First-principles data

cesium sodium uranium chloride (Cs3Na2UCl9) (P-3m1, no. 164) by HSE06 -> computed least direct gap 3.29 eV
CsRbTeF6 (P3, no. 143) by HSE06 -> computed least direct gap 6.23 eV, computed band gap with spin-orbit coupling 6.01 eV, computed least direct gap with spin-orbit coupling 6.07 eV
sodium actinium gold oxide (NaAc4AuO8) (Cmmm, no. 65) by HSE06 -> computed least direct gap 3.46 eV, computed band gap with spin-orbit coupling 3.36 eV, computed least direct gap with spin-orbit coupling 3.38 eV
NaFeHfS3 (P-1) by HSE06 -> computed least direct gap 0.86 eV, computed band gap with spin-orbit coupling 0.83 eV
lithium manganese tantalum sulfide (Li3Mn2TaS6) (C2/m, no. 12) by HSE06 -> computed least direct gap 1.35 eV, computed band gap with spin-orbit coupling 1.26 eV
lanthanum erbium sulfide (LaErS3) (P2_1/m, no. 11) by HSE06 (remark: 4f levels left out) -> computed least direct gap 1.48 eV [observed: LaErS3 (Pnma): band gap = 1.6 eV (diffuse reflectance)]
Cs2NaFeF6 (Fm-3m) by r2SCAN+U -> computed least direct gap 3.98 eV
Ga3AlN4 (Pmn21) by HSE06 -> computed least direct gap 3.82 eV [observed: Ga3AlN4 (alloy, P63mc): band gap = 3.95 eV (film, 106 nm, 300 K, spectroscopic ellipsometry)]
strontium indium oxide (SrIn2O4) (Fd-3m, no. 227) by HSE06 -> computed least direct gap 3.30 eV, computed band gap with spin-orbit coupling 3.29 eV [observed: SrIn2O4 (orthorhombic, Pnma): band gap = 3.8 eV (powder, UV-vis diffuse reflectance); SrIn2O4 (tunnel structure, Pnma): band gap = 3.6 eV]
gold titanium fluoride (AuTiF6) (P-1, no. 2) by r2SCAN+U+rVV10 -> computed least direct gap 1.54 eV, computed band gap with spin-orbit coupling 1.34 eV
rubidium lithium cadmium oxide (RbLiCdO2) (C2/m, no. 12) by HSE06 -> computed least direct gap 2.69 eV, computed band gap with spin-orbit coupling 2.64 eV
barium magnesium selenide (BaMgSe2) (Cmcm, no. 63) by GW (G0W0 from r2SCAN) -> computed least direct gap 3.82 eV, quasiparticle weight at valence top 0.78, quasiparticle weight at conduction bottom 0.82, computed band gap with spin-orbit coupling 3.58 eV, computed least direct gap with spin-orbit coupling 3.80 eV
SrZnNpO5 (C2/c) by r2SCAN+U -> computed least direct gap 2.42 eV, computed band gap with spin-orbit coupling 1.98 eV
ordered FrNdMg0.5Cd0.5Po3 (P2_1/m, no. 11) by HSE06 (remark: 4f levels left out) -> computed least direct gap 1.75 eV, computed band gap with spin-orbit coupling 1.06 eV
C12H20CuN10O6 (P-1, no. 2) by HSE06 -> computed least direct gap 4.25 eV
cesium tantalum phosphide (Cs6TaP4) (P6_3mc, no. 186) by HSE06 -> computed least direct gap 0.20 eV
ZrTe2Br2 (C2/m, no. 12) by HSE06 -> computed least direct gap 0.82 eV, computed band gap with spin-orbit coupling 0.71 eV, computed least direct gap with spin-orbit coupling 0.77 eV
ordered Zr0.5Ti0.5NiGe (P-4m2, no. 115) by HSE06 -> computed least direct gap 0.81 eV, computed band gap with spin-orbit coupling 0.80 eV
KAc(SeO3)2 (R-3, no. 148) by HSE06 -> computed least direct gap 6.02 eV, computed band gap with spin-orbit coupling 5.69 eV, computed least direct gap with spin-orbit coupling 6.02 eV
sillenite Bi12SiO20 by r2SCAN0 -> computed least direct gap 5.02 eV
CaTa2O6 (Pnma) by HSE06 -> computed least direct gap 5.15 eV, computed band gap with spin-orbit coupling 5.12 eV, computed least direct gap with spin-orbit coupling 5.12 eV [observed: CaTa2O6 (phase not stated): band gap = 4.0 eV]
Na3CeF7 (Cm) by HSE06 -> computed least direct gap 5.13 eV, computed band gap with spin-orbit coupling 5.00 eV, computed least direct gap with spin-orbit coupling 5.00 eV
PbGaO(BO3) (Pnma, no. 62) by r2SCANh -> computed least direct gap 4.48 eV, density 6.83 g/cm³, energy above competing phases -25 meV/atom
Rb2H7P3O9 (P-1) by HSE06 -> computed least direct gap 8.13 eV, computed band gap with spin-orbit coupling 8.12 eV
C20H8F6O6 (P-1, no. 2) by HSE06 -> computed least direct gap 4.82 eV, computed band gap with spin-orbit coupling 4.69 eV
Tb(NO3)3 (P2_1/c, no. 14) by HSE06 (remark: 4f levels left out) -> computed least direct gap 5.35 eV
L-SbOF (Pnma) by HSE06 -> computed least direct gap 4.33 eV
Cs2PbTeSe (P21/m) by HSE06 -> computed least direct gap 1.87 eV, computed band gap with spin-orbit coupling 1.38 eV, computed least direct gap with spin-orbit coupling 1.62 eV
potassium silver fluoride (K4AgF5) (I4/m, no. 87) by HSE06 -> computed least direct gap 4.91 eV, computed band gap with spin-orbit coupling 4.74 eV
Ca3Si4P6 (P2_1/m, no. 11) by HSE06 -> computed least direct gap 1.04 eV, computed band gap with spin-orbit coupling 0.89 eV
lutetium titanium oxide (Lu2Ti4O11) (C2/c, no. 15) by GW (G0W0 from r2SCAN) -> computed least direct gap 5.08 eV, quasiparticle weight at valence top 0.74, quasiparticle weight at conduction bottom 0.74, computed band gap with spin-orbit coupling 5.05 eV, computed least direct gap with spin-orbit coupling 5.05 eV
Ca2SiO4 (Fd-3m, no. 227) by r2SCAN -> computed least direct gap 3.19 eV